First-principles data

HSE06 with spin-orbit coupling run on CdPbPo₂ [P3m1] finished: minimum direct gap minus fundamental gap from HSE06 with spin-orbit coupling = 0.38 eV, decrease in the HSE06 bandgap on including SOC = 0.80 eV
DFT-PBEsol run on rock-salt CaO [Fm-3m], at 8 GPa finished: K_0 = 150 GPa [expt.: CaO (Fm-3m) at ambient pressure: bulk modulus = 113 GPa]
r²SCAN+rVV10 run on BaCS3 [R3m] finished: density = 3.58 g/cm3, formation energy ΔE_cp relative to the most competing phases = 157 meV per atom, atomization energy per atom = 4.73 eV per atom
DFT (r2SCAN) run on HfSiTa [Fmmm] finished: computed electronic band gap = 0.00 eV
r²SCAN+rVV10 run on STeTh [Pnma] finished: magnetization M = 0.00 Bohr magnetons per atom
DFT (r2SCAN) run on Hf3ZrMoWN6 [R3] finished: density = 12.08 g/cm3, mean nearest-neighbour (NN) spacing = 2.230 Å, lattice constant a = 5.216 Å, c lattice constant = 17.34 Å, average distance between Mo and its 6 nearest neighbours = 2.247 Å, average distance between W and its 6 nearest neighbours = 2.221 Å
DFT (r2SCAN) run on Cd2ZnTeO6 [P21/c] finished: largest principal effective mass of holes = 11.89 m_e, separation ΔE between the top valence band and the next lower band at the hole band edge = 0.01 eV, minimum energy separation to the next conduction band for states near the CBM = 2.88 eV, minimum VB1–VB2 splitting over states near the VBM = 0.00 eV, absolute CBM offset between spin channels = 0.00 eV, magnitude of the exchange splitting of the valence band edge = 0.00 eV
DFT (r2SCAN) run on chalcostibite CuS₂Sb finished: computed direct band gap = 0.99 eV [expt.: smallest direct gap = 1.6 eV (300 K, optical absorption)]
PBE+D3(BJ) run on Bi₂OS₂ [P4/nmm], freestanding sheet, 2 layers finished: cleaving energy = 0.71 J m-2
PET-OMAD-S (machine-learned potential) run on NbRuSb [F4̄3m], on the lattice of NbFeSb (remark: without LO-TO splitting) finished: maximum zone-center phonon frequency (no LO-TO splitting) = 283 1/cm
DFT-PBE run on WMo7 [P2/m], +0.8% biaxial strain in the (100) plane finished: longest Mo–neighbour distance in the first coordination sphere = 2.763 Å, lattice strain Δd/d_0 of the (100) planes = -0.733 %
r²SCAN+rVV10 run on Cl₂Cs₂F₂Pd [Cmmm] finished: magnetization M = 0.00 Bohr magnetons per atom
PBEsol run on Ge: germanium with 2 C and 1 P added, and 4 Ge removed, in charge state +1, structure 7ddcc1 finished: energy referenced to the starting point = 0.10 eV
hybrid DFT (HSE06) run on CN₄ThZr [P4mm] finished: computed direct band gap = 3.59 eV
derived from G0W0@r²SCAN run on Br₄OW [I4] finished: computed absolute difference between the G0W0 band gap and 1.7 eV = 0.61 eV
DFT (LDA) run on N₃Ta₂Ti [P6̄m2] finished: E_f = -1.66 eV per atom
r²SCAN+rVV10 run on Mo₂O₈RbSb [C2/c] finished: density = 5.34 g/cm3, formation energy ΔE_cp relative to the most competing phases = 27 meV per atom, atomization energy per atom = 5.24 eV per atom
hybrid DFT (HSE06) run on HgCrO4 [P21/c] finished: computed electronic band gap = 2.77 eV
hybrid DFT (HSE06) run on antifluorite Li2S [Fm-3m], (110) surface, 6.1 Å film finished: computed electronic band gap = 4.15 eV
DFT (r2SCAN) run on Ca₁₅CuS₁₆ [I4/mmm] finished: largest atom-resolved magnetic moment = 0.47 Bohr magnetons, saturation magnetization = 0.00 T, ferromagnetic stabilization energy relative to the lowest competing magnetic order = -2 meV per magnetic atom
DFT-PBE run on GdMg₃Rh₃ [R3c] finished: E_f = -0.34 eV per atom
optB88-vdW run on Hg3SSeTe [Imm2] (remark: doubtful: it includes the strain energy of another functional's geometry) finished: E_f = -0.27 eV per atom
DFT-PBEsol run on cubic Cl₂Sr finished: lattice constant a = 6.906 Å, density = 3.196 g/cm3, mean nearest-neighbour (NN) spacing = 2.990 Å [expt.: a = 6.98 Å (C1 (fluorite or antifluorite type)), density = 3.052 g/cm³ (cubic, 298 K)]
PBEsol+DMFT at 600 K with a fixed double counting, paramagnetic run on FeGe₂ [Fm3̄m], double counting: fixed, kelvin: 600 finished: DMFT bandgap E_g in the PM phase = 0.0 eV, effective mass enhancement from dynamical mean-field theory = 1.9, DMFT electronic specific heat coefficient per formula unit = 14.8 mJ/(mol K²), max. long-lived local moment m_z (DMFT, PM phase) = 0.9 Bohr magnetons, maximum instantaneous local moment along a single axis (DMFT) = 1.89 Bohr magnetons [expt.: FeGe2 (I4/mcm): band gap = 0 eV (metallic, no gap)]